Calculated properties

| crystal | symmetry | method | remark | enthalpy of formation [eV per atom] | lab value |
|---|---|---|---|---|---|
| intermetallic Sc2MgAu4Ga | No. 166 | r2SCAN meta-GGA | - | -0.71 | - |
| Sr6P2NCl3 | No. 12 | r²SCAN+rVV10 | - | -1.87 | - |
| MgHg2ZnO4 | Pmm2 | r²SCAN+D4 | doubtful: it includes the strain energy of another functional's geometry | -1.14 | - |
| praseodymium aluminum silicide (PrAl2Si2) | No. 164 | vdW-DF-cx | - | -0.41 | - |
| ordered Ta0.5Nb0.5Pt | No. 12 | DFT-LDA | doubtful: it includes the strain energy of another functional's geometry | -0.66 | - |
| intermetallic TiCrMnAl | No. 216 | r2SCAN meta-GGA | - | -0.20 | - |
| Li4Hg2P2Se | No. 164 | r²SCAN+rVV10 | - | -0.65 | - |
| Nd10OSe14 | No. 142 | vdW-DF3-opt2 | - | -2.06 | - |
| yttrium ruthenium rhodium boride (YRu2RhB2) | No. 65 | HSE06 hybrid DFT | doubtful: it includes the strain energy of another functional's geometry | -0.74 | - |
| α-ThSi2-type LaSi2 | I41/amd | r2SCAN meta-GGA | - | -0.69 | formation enthalpy -183 kJ/mol, or -0.633 eV/atom (298 K) |
| Cs2PtSSe | No. 44 | r2SCAN meta-GGA | - | -1.09 | - |
| Ta4RhIn | I422 | optB86b-vdW | - | 0.14 | - |
| intermetallic SrZn2 | No. 194 | MACE-MPA-0 (machine-learned potential) | - | -0.20 | - |
| uranium oxide (U6O11) | No. 8 | r²SCAN+U | - | -3.56 | - |
| intermetallic HfCuSn | No. 186 | r2SCAN meta-GGA | - | -0.29 | - |
| intermetallic Ba2Au5Zn5 | No. 47 | r2SCAN meta-GGA | - | -0.44 | - |
| UCu2P2 | P-3m1 | r2SCAN meta-GGA | - | -0.73 | - |
| cesium plutonium selenide (CsPuSe2) | No. 166 | r²SCAN+rVV10 | - | -1.83 | - |
| iron chromium sulfide | No. 12 | r2SCAN meta-GGA | - | -0.90 | FeCr2S4 (Fd-3m): formation enthalpy -488.4 kJ/mol (powder, 298.15 K, solid-state galvanic cell EMF) |
| barium uranium fluoride (Ba2UF8) | No. 139 | r²SCAN+U | - | -4.10 | - |
| cadmium manganese tin oxide (CdMnSnO4) | No. 74 | r²SCAN+U | - | -1.81 | - |
| palladium dioxide | No. 186 | r2SCAN meta-GGA | - | -0.43 | - |
| potassium silver selenide (KAgSe) | No. 129 | r²SCAN+rVV10 | - | -0.80 | - |
| platinum gallium silicide (Pt3Ga2Si4) | No. 127 | r2SCAN meta-GGA | - | -0.50 | - |